DFT results

manganese aluminate spinel by PBE+D3 (remark: D3 may have made this false) => elastic constant C33 262 GPa, elastic constant C44 90.7 GPa, elastic constant C66 90.7 GPa [experiment: C44 = 124.9 GPa (single crystal, Brillouin scattering)]
ZrSi4C5 (space group No. 82) by HSE06 => elastic constant C33 330.9 GPa, elastic constant C44 141.0 GPa, Poisson's ratio (Hill average) 0.273, longitudinal speed of sound in a polycrystal 9.612 km/s, transverse speed of sound in a polycrystal 5.371 km/s, elastic Debye temperature 792.5 K
chlorargyrite (silver chloride) by r2SCAN => elastic constant C33 71.1 GPa, elastic constant C44 5.7 GPa, elastic constant C66 5.7 GPa [experiment: C44 = 6.25 GPa (NaCl structure, single crystal, 298 K)]
TiNi5Sb (space group P4/mmm) by PBEsol => elastic constant C33 254.1 GPa, elastic constant C44 59.77 GPa, Poisson's ratio (Hill average) 0.351, longitudinal speed of sound in a polycrystal 5.418 km/s, transverse speed of sound in a polycrystal 2.595 km/s, elastic Debye temperature 368.8 K
alpha-spodumene (LiAlSi2O6) by vdW-DF2 => elastic constant C33 250 GPa, elastic constant C44 95.7 GPa, elastic constant C66 56.1 GPa
Sr4RhAg3 (space group R-3m) by HSE06 => elastic constant C33 56.51 GPa, elastic constant C44 16.88 GPa, Poisson's ratio (Hill average) 0.295, longitudinal speed of sound in a polycrystal 3.031 km/s, transverse speed of sound in a polycrystal 1.635 km/s, elastic Debye temperature 177.1 K
Ba2Zn6In (space group No. 164) by PBEsol => elastic constant C33 83.96 GPa, elastic constant C44 25.37 GPa, highest zone-centre vibration of the computed cell 159.7 cm⁻¹, Poisson's ratio (Hill average) 0.346, longitudinal speed of sound in a polycrystal 3.188 km/s, transverse speed of sound in a polycrystal 1.546 km/s
rock-salt titanium nitride (space group No. 225) by B3LYP => elastic constant C33 577 GPa, elastic constant C44 181 GPa, elastic constant C66 181 GPa [experiment: C44 = 163 GPa (cubic)]
erbium (space group No. 194) by vdW-DF-cx => elastic constant C33 96.1 GPa, elastic constant C44 29.8 GPa, elastic constant C66 30.2 GPa [experiment: C33 = 84.45 GPa (hcp, 300 K), C44 = 27.4 GPa (hexagonal, single crystal, 298 K)]
RbAlSbH (space group No. 156) by PBEsol => elastic constant C33 30.11 GPa, elastic constant C44 15.65 GPa, Poisson's ratio (Hill average) 0.240, longitudinal speed of sound in a polycrystal 3.661 km/s, transverse speed of sound in a polycrystal 2.141 km/s, elastic Debye temperature 238.2 K
Ti5Ru4Al (space group No. 123) by HSE06 => elastic constant C33 243.3 GPa, elastic constant C44 110.7 GPa, Poisson's ratio (Hill average) 0.280, longitudinal speed of sound in a polycrystal 6.689 km/s, transverse speed of sound in a polycrystal 3.699 km/s, elastic Debye temperature 502.8 K
2H-tin disulfide by SCAN => elastic constant C33 19.2 GPa, elastic constant C44 5.7 GPa, elastic constant C66 48.5 GPa [experiment: C33 = 39 GPa (2H (also labelled 1T), trigonal berndtite, single crystal, 295 K, rho*v_L^2 from time-domain Brillouin scattering velocity)]
titanium beryllide (space group No. 139) by r2SCAN+D3 => elastic constant C33 326 GPa, elastic constant C44 146 GPa, elastic constant C66 130 GPa
TiNbAlN (space group No. 187) by PBEsol => elastic constant C33 326.8 GPa, elastic constant C44 139.1 GPa, Poisson's ratio (Hill average) 0.232, longitudinal speed of sound in a polycrystal 7.739 km/s, transverse speed of sound in a polycrystal 4.569 km/s, elastic Debye temperature 634.8 K
VNiGa (space group P63/mmc) by PBEsol => elastic constant C33 275.5 GPa, elastic constant C44 54.64 GPa, Poisson's ratio (Hill average) 0.322, longitudinal speed of sound in a polycrystal 5.999 km/s, transverse speed of sound in a polycrystal 3.072 km/s, elastic Debye temperature 443.3 K
MoNi2Al (space group P4/mmm) by HSE06 => elastic constant C33 283.2 GPa, elastic constant C44 150.7 GPa, Poisson's ratio (Hill average) 0.297, longitudinal speed of sound in a polycrystal 6.553 km/s, transverse speed of sound in a polycrystal 3.519 km/s, elastic Debye temperature 508.9 K